Simulation summary

Ni6RuGa (Fmmm) / DFT-r2SCAN / density of states at the Fermi energy 0.88 per eV per atom
BaGeSi3O9 (P-6c2), K_Ba, at the defect's most favorable μ limit / r2SCAN with HSE06 band edges (remark: further charges may be stable) / defect formation enthalpy with the Fermi energy at midgap -0.02 eV
YMn6Ge6 (P6/mmm) / DFT-r2SCAN / bulk modulus B 132 GPa
KSr7Mg16O24 (Cm) / PBE0 / E_form -2.64 eV/atom
Ca2TiSnPN3 (Pm), ε_biax = +2.4% in the (001) plane / HSEsol / calculated band gap 0.92 eV
Mg5AgZn2 (I4/mcm), Cd_Zn, 25% Cd substitution / N12 / electronic DOS in a window of about ±0.4 eV centered on the Fermi energy 0.327 states/eV per atom
Nb2Pt9Zn (P4/mmm) / DFT-r2SCAN / intraband plasma frequency 2.12 eV / RMS Fermi velocity 3.52 ×10⁵ m/s / ρλ 49.4 ×10⁻¹⁶ Ω m² / lowest plasma frequency ω_p 2.09 eV / ħω_p (max) 2.18 eV / ρλ along the most favorable axis 49.2 ×10⁻¹⁶ Ω m²
Li2SnI6 (P-31m) / r2SCAN+rVV10 shifted to the HSE06 gap / long-wavelength limit of the optical refractive index n_∞ 2.30 / high-frequency dielectric constant 5.28 / real part of the complex refractive index at 589 nm 2.56 / long-wavelength refractive-index anisotropy 0.092 / refractive-index anisotropy at 589 nm 0.344 / threshold energy for direct absorption of 1 per micrometer 1.57 eV
C10H14N8O2 (P-1) / r2SCAN+rVV10 shifted to the HSE06 gap / long-wavelength limit of the optical refractive index n_∞ 1.93 / high-frequency dielectric constant 3.71 / real part of the complex refractive index at 589 nm 2.14 / long-wavelength refractive-index anisotropy 0.726 / refractive-index anisotropy at 589 nm 1.152 / threshold energy for direct absorption of 1 per micrometer 2.64 eV
Th2S3-type Ti2O3 / DFT-r2SCAN / total magnetic moment per atom 0.00 Bohr magnetons per atom
GeIBr (P3m1) / r2SCAN+rVV10 / electron density-of-states effective mass 0.45 m0 / conduction band effective density of states N_c at 300 K 7.6e+18 cm⁻³ / energy offset of the second conduction band from the first 0.67 eV / effective hole mass 1.3 m0 / effective hole mass for density of states calculations 6.5 m0 / effective density of states in the valence band at 300 K 4.1e+20 cm⁻³
Ce2NiN2 (I4/mmm) / DFT-HSE06 / calculated band gap 0.00 eV
cubic Y2O3 (Ia-3), Ca on Y's site next to Ge on Y's site / PBE0 (remark: some electrons of Ca_Y–Ge_Y(-3) may be the host's own) / (2-/3-) charge transition level above the VBM 5.72 eV
K2SrHgCl6 (R3) / r2SCAN+rVV10 / E_form -2.01 eV/atom
HfTa5C5 (C2/m) / DFT-r2SCAN / Hf 5d orbital occupancy per atom 2.9 / Ta 5d orbital occupancy per atom 3.8 / Ta 5d-band center vs. E_F (occupied states) -3.99 eV / C 2p orbital occupancy per atom 3.3 / C 2p-band center vs. E_F (occupied states) -4.65 eV
black orthorhombic CsPbI3 / r2SCAN+rVV10, corrected for spin-orbit coupling / E_form -1.11 eV/atom; vs experiment: formation enthalpy = -538.9 kJ/mol (solution calorimetry in DMSO)
Fe5Pt6Ge (Immm) / DFT-r2SCAN / Fe 3d orbital occupancy per atom 6.5 / Fe 3d-band center vs. E_F (occupied states) -3.37 eV / Pt 5d orbital occupancy per atom 9.0 / Pt 5d-band center vs. E_F (occupied states) -3.98 eV / Ge 4s orbital occupancy per atom 1.5 / Ge 4s-band center vs. E_F (occupied states) -9.64 eV
Na3In3USe8 (R-3m) / r2SCAN+rVV10 / average Bader charge of Na 0.86 e / average Bader charge of In 1.27 e / average Bader charge of U 2.00 e / average Bader charge of Se -1.05 e
C10H12N2 (Cc), 1 GPa / GW (G0W0@r2SCAN) / calculated band gap 4.81 eV
KIr(PO4)2 (C2/m) / DFT-HSE06 / calculated E_g^dir 1.55 eV
Ca4PdPtAu2P4 (Imm2) / HSEsol / atomic volume 19.9 Å3/atom
Y2Te3 (Immm) / r2SCANh / E_form -1.73 eV/atom
Na3BiO4 (P2/c) / DFT-r2SCAN / average Bader charge of Na 0.87 e / average Bader charge of Bi 2.48 e / average Bader charge of O -1.27 e
NbV2Al (P4/mmm) / DFT-r2SCAN / E_form -0.20 eV/atom
Ag2PdO2 (Immm) / DFT-r2SCAN / nearest-neighbour bond length d(Pd–O) 2.04 angstrom / nearest-neighbour bond length d(Ag–O) 2.28 angstrom
Sr4Ni3C5 (C2/m), (100) slab, NSP calculation / DFT-r2SCAN / surface formation energy 0.81 J m⁻²
Ba3PtAg (Cmmm) / DFT-r2SCAN / mean Ba Bader volume 35.6 Å3 / mean Pt Bader volume 43.9 Å3 / mean Ag Bader volume 52.9 Å3
Pm-3m NiAl(110) on I4/mcm CoSn2(101) / r2SCAN+rVV10 / work of separation 1.97 J m⁻² / shortest nearest-neighbor distance across the interface 2.39 angstrom / Φ(NiAl) − Φ(CoSn2) 0.50 eV
Sc2HfCu (P4/mmm) / DFT-r2SCAN / R at λ = 450 nm 47 % / R at λ = 550 nm 49 % / R at λ = 633 nm 56 % / R at λ = 650 nm 57 %
Dy4BIBr4 (C2/m) / r2SCAN+rVV10 / mean Dy Bader volume 17.6 Å3 / mean B Bader volume 23.1 Å3 / mean I Bader volume 43.5 Å3 / mean Br Bader volume 35.0 Å3
BaBAsO5 (P3121) / DFT-r2SCAN / As 4p orbital occupancy per atom 1.2 / arsenic 4p band centre (filled states only, valence band top at zero) -4.90 eV / O 2p orbital occupancy per atom 5.0 / oxygen 2p band centre (filled states only, valence band top at zero) -2.77 eV
AgCuIn2Sn2S8 (Imm2), holes / r2SCAN + spin-orbit coupling (remark: The undoped crystal's own electrons and holes change the coefficient by 10 μV/K or more up to 10¹⁸ per cm³ at 600 K and up to 10¹⁹ at 900 K, and the second set's often at heavier doping and lower temperature too. Those values, of which some even have their sign reversed, hang on the gap, and on giving electrons and holes the same relaxation time. r2SCAN usually makes a gap too narrow. HSE06 gives these bands a gap of 1.38 eV) / 900 K Seebeck coefficient when doped to 1e+18 carriers per cubic centimeter -273 μV K⁻¹ / 900 K Seebeck coefficient when doped to 1e+19 carriers per cubic centimeter 357 μV K⁻¹ / 900 K Seebeck coefficient when doped to 1e+20 carriers per cubic centimeter 411 μV K⁻¹ / 900 K Seebeck coefficient when doped to 1e+21 carriers per cubic centimeter 215 μV K⁻¹